| Compound | Symmetry | Case | Functional | Remark | Energy of formation [eV per atom] | lab value |
|---|---|---|---|---|---|---|
| ZnCdCl4 | P2221 | - | r2SCAN | - | -1.3 | - |
| strontia (SrO) | R-3m | - | r2SCAN | - | -2.9 | SrO (Fm-3m): formation enthalpy -592 kJ/mol, or -3.068 eV/atom (298 K, Kubaschewski thermochemical tables) |
| Zn₂CdMgBa₂Se₆ | C2/m | - | PBEsol | - | -1.2 | - |
| Sn₃Ni₁₂Nb | P4/mmm | - | r2SCAN | - | -0.2 | - |
| PtNiNb₂Ge₂ | P2₁/c | superlattice with 2/2 periodicity | r2SCAN | - | -0.6 | - |
| Sc₃₀Si₁₉ | P-31m | - | r2SCAN | - | -0.8 | - |
| AgNiS₂O₈ | P-1 | - | r2SCAN | - | -1.2 | - |
| As₄O₂S₂TeSe | Cm | - | r2SCAN+D3(BJ) | - | -0.4 | - |
| BaCu2P2 | I4/mmm | - | rSCAN | doubtful: it includes the strain energy of another functional's geometry | -0.6 | - |
| Bi₂SrO₆ | P-31m | - | PBE | - | -1.3 | - |
| MoFrF₄ | P4/mbm | - | r2SCAN+U | - | -2.9 | - |
| SrAu4ZnIn | I-4m2 | - | LDA | - | -0.5 | - |